2H-VTe2 (space group P63/mmc), sheet, 2 layers | PET-OMat-S (machine-learned potential) (remark: doubtful: it includes the strain energy of another functional's geometry) | cleavage energy 0.0 J/m^2
CaCu5-type YCu5 (space group P6/mmm) | PBEsol | phonon-limited in-plane resistivity ρ<sub>ab</sub> at room temperature 14.24 μΩ-cm | c-axis electron-phonon resistivity at room temperature 6.326 μΩ-cm | λ<sub>e</sub>-ph 0.246 | electronic mean free path ℓ at room temperature 10.09 nm
Cl<sub>3</sub>Cu (space group P-1) | r²SCAN+rVV10 | ρ<sub>calc</sub> 3.06 g/cm^3 | E<sub>hull</sub> (compound itself excluded from the hull) 115 meV atom⁻¹ | atomisation energy per atom 2.56 eV/atom
Au<sub>3</sub>Cs (space group P6/mmm), element: Au | r²SCAN, with a core hole | mean Au 4f7/2 BE (with core hole) 84.03 eV | maximum Au 4f7/2 BE difference between sites 0.00 eV
silver thioarsenate (space group I-42m), element: Ag | PET-MAD, harmonic, on a structure that the potential relaxed and DFT didn't | wavenumber of the lowest-lying q = 0 optical phonon computed with an ML potential (negative for an unstable mode) 19 cm-1 | ML-potential frequency of the top Gamma-point phonon excluding the LO shift 352 cm-1 | lowest phonon frequency at cell-doubling wavevectors from a machine-learning potential (negative if imaginary) 14 cm-1 | imaginary soft-mode frequency from an ML potential (most negative value, 0 if none) 0 cm-1 | highest phonon wavenumber calculated with a machine-learning force field 379 cm-1 | average vibrational frequency calculated with a machine-learned force field 164 cm-1
B<sub>30</sub>Ba<sub>6</sub>Na<sub>23</sub> (space group P4/mmm), wavelength: 800, thickness: 10 | r2SCAN | CIELAB a* 23 | yellowness (b*) 32 | metric chroma (C*) 39 | solar absorption efficiency of a flat surface 35 % | luminous transmittance in daylight (10 nm film) 84 % | bandwidth of hyperbolic dispersion 0.00 eV
IrPSb (space group P2<sub>1</sub>3) | HSE06 | calculated band gap E<sub>g</sub> 0.0 eV
BaGe<sub>2</sub>Se<sub>6</sub>Zn (space group P1) | PBEsol | ρ<sub>calc</sub> 5.28 g/cm^3
Cd<sub>2</sub>HgLa<sub>3</sub> (space group P-3m1) | PET-MAD-S 1.6 (machine-learned potential) | bulk modulus 49 GPa
LiMnNiSn (space group F-43m) | r2SCAN | ρ<sub>calc</sub> 7.00 g/cm^3 | atomisation energy per atom 3.50 eV/atom | DOS at the Fermi level 0.251 per eV per atom
AsGeI6Rb (space group R3, no. 146) | r2SCAN | atomic volume 48 Å³ per atom
F<sub>6</sub>Na<sub>2</sub>NiSr (space group Pc) | r2SCAN | atomic volume 13 Å³ per atom
GdNaS<sub>4</sub>Si (space group Pnma) | HSE06 | ΔE<sub>f</sub> -1.5 eV/atom
arsenolite (tetraarsenic hexoxide) (space group Fd-3m) | HSE06+D3 | calculated smallest direct gap 5.49 eV | ρ<sub>calc</sub> 4.06 g/cm^3 | E<sub>hull</sub> (compound itself excluded from the hull) 7 meV atom⁻¹; vs expt.: band gap = 4.0 eV (senarmontite type), density = 3.86 g/cm³ (arsenolite, 298 K)
chromium difluoride (space group Pbam) | r²SCANh | largest site-resolved magnetic moment 2.90 μ_B | spontaneous magnetization 0.00 T | ferromagnetic stabilization energy relative to the lowest competing magnetic order -137 meV per magnetic atom; vs expt.: CrF2 (distorted rutile, P21/c): ordered moment = 4 μB (for Cr)
CaTl<sub>3</sub> (space group Pm-3m) | PBEsol | ρ<sub>calc</sub> 10.11 g/cm^3 | average nearest-neighbor distance 3.361 angstrom | unit cell dimension a 4.753 angstrom | mean bond length between the Tl site and its 12 nearest neighbours 3.361 angstrom; vs expt.: a = 4.8 Å (cP4)
BPt<sub>6</sub>Rh<sub>2</sub> (space group P6<sub>3</sub>/mmc) | r2SCAN | ρ<sub>calc</sub> 18.22 g/cm^3 | atomisation energy per atom 5.79 eV/atom | DOS at the Fermi level 1.377 per eV per atom
YF3 (space group Cmcm) | PBE | ρ<sub>calc</sub> 4.89 g/cm^3 | atomisation energy per atom 6.00 eV/atom; vs expt.: YF3 (Pnma): cohesive energy = 6.14 eV per atom (heats of formation); YF3 (orthorhombic YF3 type, Pnma): density = 5.069 g/cm³ (X-ray density, X-ray diffraction)
LuTl<sub>3</sub> (space group Pm-3m) | PET-MAD | temperature derivative of pressure at constant volume and 300 K from a machine-learned interatomic potential 3.16 MPa/K
ZnAu2O4 (space group P21/c), temperature: 300 | Boltzmann equation in r²SCAN | orientationally averaged κ<sub>lat</sub> at room temperature from r2SCAN 6.81 W/mK
CuLi<sub>5</sub>O<sub>3</sub> (space group Cmme) | HSE06 | calculated smallest direct gap 3.30 eV
MgMnPt (space group Pnma) | r2SCAN | net magnetic moment μ 0.0 Bohr magnetons per atom
cesium tetrachlorochromate(II) (space group Cmce) | r²SCAN+U+rVV10 | ρ<sub>calc</sub> 3.49 g/cm^3 | E<sub>hull</sub> (compound itself excluded from the hull) -14 meV atom⁻¹
Tl6SnI10 (space group R3) | r²SCAN+rVV10 | atomic volume 39 Å³ per atom
clausthalite (lead(II) selenide), -1.6% biaxial strain in the (001) plane | PBEsol+SOC | atomic volume 27 Å³ per atom; vs expt.: unstrained PbSe (Fm-3m): volume = 28.71 Å³/atom (diffraction)
ordered AlAs<sub>0.75</sub>P<sub>0.25</sub> (space group P-43m) | PBEsol | reciprocal of the direction-averaged inverse hole effective mass 0.257 m₀ | VRH shear modulus G 40.97 GPa | Young's modulus (Voigt–Reuss–Hill average) 104.2 GPa | max. Γ phonon freq. (computed cell) 394.9 cm-1 | E<sub>mix</sub> (ref. AlP and AlAs, both F-43m) 5.049 meV atom⁻¹ | Poisson's ratio (Voigt–Reuss–Hill average) 0.271
CuFSeSr (space group P4/nmm) | r²SCAN+rVV10 | ρ<sub>calc</sub> 5.80 g/cm^3 | E<sub>hull</sub> (compound itself excluded from the hull) -23 meV atom⁻¹ | atomisation energy per atom 4.70 eV/atom
PdRu<sub>3</sub> (space group Pm-3m) | PET-OMAD-S (machine-learned potential) | ΔE<sub>f</sub> 0.3 eV/atom
Ir<sub>3</sub>Si<sub>2</sub> (space group P-3m1) | r2SCAN | ρ<sub>calc</sub> 14.90 g/cm^3 | atomisation energy per atom 6.82 eV/atom | DOS at the Fermi level 0.20 per eV per atom; vs expt.: Ir3Si2 (hexagonal, P63/mmc): density = 15.22 g/cm³
B<sub>3</sub>N<sub>2</sub>P (space group I-4m2) | PBE (remark: doubtful) | reciprocal of the direction-averaged inverse hole effective mass 0.288 m₀
GaLiSTe (space group I2<sub>1</sub>2<sub>1</sub>2<sub>1</sub>) | r2SCAN | atomic volume 24 Å³ per atom
Zr2AgH2 (space group I4/mmm) | r2SCAN | net magnetic moment μ 0.0 Bohr magnetons per atom